Computed values

At the hybrid DFT (HSE06) level, ErIrSi3 (I4mm) shows a volume of 17.1 Å³/atom. At the DFT (r2SCAN) level, Sc6MgIn (P4/mmm) shows a volume of 23.8 Å³/atom. According to DFT (r2SCAN), Bi₂KRb₃O₅ (Cm, #8) has a volume of 23.7 Å³/atom. At the DFT-LDA level, orthorhombic I shows a volume of 34.8 Å³/atom. When it is measured, the volume is 42.63 Å³/atom (diffraction). At the DFT (r2SCAN) level, BiSc₃AsO (P2₁/m, #11) shows a volume of 22.0 Å³/atom. At the DFT (PBEsol) level, InAlAu₂Ti₂ (Amm2, #38) shows a volume of 17.0 Å³/atom. According to hybrid DFT (HSE06), monoclinic MoSm₂O₆ has a volume of 13.5 Å³/atom. At the hybrid DFT (HSE06) level, GaInNa₂Se₄ (P2/m, #10) shows a volume of 24.5 Å³/atom. At the rVV10 level, 2H-TaS2 (P63/mmc) shows a volume of 19.8 Å³/atom. As measured, it has a volume of 19.18 Å³/atom (diffraction). At the PET-OMat-S (machine-learned potential) level, ZnMgO₂ (Pmmn, #59) (at 8 GPa) shows a volume of 9.5 Å³/atom. According to r2SCAN+rVV10, In₄NP₂As (Cm, #8) has a volume of 23.2 Å³/atom. At the DFT (r2SCAN) level, Zn₆Au₅Ag (Cmmm, #65) shows a volume of 15.6 Å³/atom. According to DFT (r2SCAN), Y₂C₃N₆ (C2/m, #12) (+2% uniaxial strain along [010]) has a volume of 12.9 Å³/atom. According to DFT (r2SCAN), Zn₂ZrSb (I-4m2, #119) has a volume of 18.6 Å³/atom. According to DFT-LDA, FeNb₅ (P4/mmm, #123) (+0.8% biaxial strain in the (001) plane) has a volume of 16.3 Å³/atom. According to DFT (r2SCAN), TiRh2 (Cmmm) has a volume of 14.2 Å³/atom. At the DFT (r2SCAN) level, SnIn₃Ni₂O₈ (C2/m, #12) shows a volume of 12.6 Å³/atom. According to r2SCAN+D3(BJ), MoW₂S₂Se₂Te₂ (P3m1, #156) has a volume of 21.7 Å³/atom. According to DFT (r2SCAN), Zn₃Mg₅Sr₂ (Cmc2₁, #36) has a volume of 24.7 Å³/atom. At the hybrid DFT (HSE06) level, Y₄SeTe₅ (C2/m, #12) shows a volume of 33.9 Å³/atom. According to DFT (r2SCAN), GaRh₁₂Co₃ (Im-3m, #229) has a volume of 13.4 Å³/atom. At the DFT (PBEsol) level, Cu₂Ti₃Hf (P4mm, #99) shows a volume of 15.6 Å³/atom. According to r2SCAN+U, MnNi₂Ac₃O₉ (P-3m1, #164) has a volume of 12.1 Å³/atom. At the DFT (r2SCAN) level, K₃GeO₃NH₂ (P-1, #2) shows a volume of 14.8 Å³/atom. According to PET-OMat-S (machine-learned potential), Nb₇Ta₂ (C2/m, #12) has a volume of 18.3 Å³/atom. According to PET-OMAD-S+D3(BJ) (machine-learned potential), GaAg₂BTe₂Se₂ (C2, #5) has a volume of 23.1 Å³/atom. At the DFT (r2SCAN) level, SnAl₃MgN₅ (C222₁, #20) shows a volume of 11.7 Å³/atom. At the HSE06+D3 level, FeBr₂ (Pnnm, #58) shows a volume of 23.8 Å³/atom. In experiments on FeBr2 (P-3m1), the volume is 25.63 Å³/atom (293 K, diffraction). At the r2SCAN+rVV10 level, C₇H₁₁NO₃S (Cc, #9) shows a volume of 8.2 Å³/atom. In the lab, it shows a volume of 8.60 Å³/atom (150 K, diffraction). At the DFT (r2SCAN) level, Hg₃Sr₅ (I4/mcm, #140) shows a volume of 37.3 Å³/atom. At the DFT (r2SCAN) level, Al₃In₂RhLa₃ (P-62m, #189) shows a volume of 24.8 Å³/atom. According to DFT (r2SCAN), VRu₂WC₄ (Pmm2, #25) has a volume of 9.7 Å³/atom.